First-principles data

| Crystal | Symmetry | System | Method | Volume [Å³ per atom] | experimental value |
|---|---|---|---|---|---|
| cubic RbBH4 | F-43m | - | rev-vdW-DF2 | 13.6 | - |
| Na2HgTe2 | I-42d, No. 122 | - | r²SCAN+rVV10 | 30.3 | - |
| FeZrF6 | P-1, No. 2 | - | r²SCAN+U | 15.6 | - |
| CaPd2PtB | P4mm, No. 99 | - | DFT-r2SCAN | 15.7 | - |
| Cu2ZnCl4 | I-42m, No. 121 | - | GFN1-xTB (tight binding) | 23.5 | - |
| SrYb2O4 | Pnma | - | DFT-r2SCAN | 14.0 | volume = 13.99 Å³/atom (diffraction) |
| CaPdIn | Pnma | - | DFT-r2SCAN | 22.6 | - |
| Sc4ZnSnO | Cmcm, No. 63 | - | DFT-r2SCAN | 19.4 | - |
| NiCo | Pm-3m, No. 221 | - | DFT-HSE06 | 11.5 | - |
| ZrAu3 | Pmmn, No. 59 | - | r²SCAN+rVV10 | 18.0 | - |
| NaVSe2F2 | P21 | - | DFT-r2SCAN | 19.8 | - |
| Ca3EuTi4O12 | Pm, No. 6 | - | DFT-r2SCAN | 11.3 | - |
| YAl2 | P6/mmm, No. 191 | - | DFT-r2SCAN | 21.0 | - |
| HfTa2C3 | C2/m, No. 12 | - | DFT-r2SCAN | 11.5 | - |
| LaMnSbO6 | P312 | +2% biaxial strain in the (0001) plane | r²SCAN+rVV10 | 13.3 | - |
| ZnAs2 | I4_122, No. 98 | - | DFT-PBEsol | 20.9 | ZnAs2 (P21/c): volume = 23.29 Å³/atom (diffraction) |
| NiIrGa3 | P3m1, No. 156 | - | DFT-r2SCAN | 14.8 | - |
| Rh2Sn6Ge | P-3m1 | no spin | DFT-r2SCAN | 24.5 | - |
| MoWN4 | Pmm2, No. 25 | - | r²SCAN+rVV10+SOC | 9.4 | - |
| ScPdNiGa | F-43m, No. 216 | - | DFT-r2SCAN | 14.8 | - |
| CdMg4Se2Te3 | C2/m, No. 12 | at 1.5 GPa | DFT-r2SCAN | 24.0 | - |
| scheelite-type NaCeMo2O8 | I-4, No. 82 | - | r²SCAN+U | 13.6 | - |
| B3 MgS | - | - | r²SCAN+rVV10 | 22.5 | MgS (Fm-3m): volume = 17.61 Å³/atom (diffraction) |
| Zn3Se2Te | Imm2, No. 44 | -1.5% biaxial strain in the (001) plane | DFT-r2SCAN | 24.3 | - |
| HfNI | R-3m | - | r²SCAN+rVV10 | 20.6 | - |
| PdAu4SnAs2 | Immm, No. 71 | - | PET-MAD-S 1.6 (machine-learned potential) | 19.4 | - |
| SrCaO4 | C2/m | - | r²SCAN+D3(BJ) | 13.5 | - |
| ZnMnCrTe3 | Imm2, No. 44 | - | r²SCAN+rVV10 | 29.5 | - |
| SnW(PO4)2 | C2/m | - | r²SCAN+U | 13.4 | - |
| Lu2Pt5Si2 | P4/mmm | - | DFT-PBEsol | 16.4 | - |
| TiNiSi2 | Cmcm, No. 63 | - | DFT-PBEsol | 13.4 | - |
| Co2Be11 | I-43m, No. 217 | - | DFT-r2SCAN | 8.4 | - |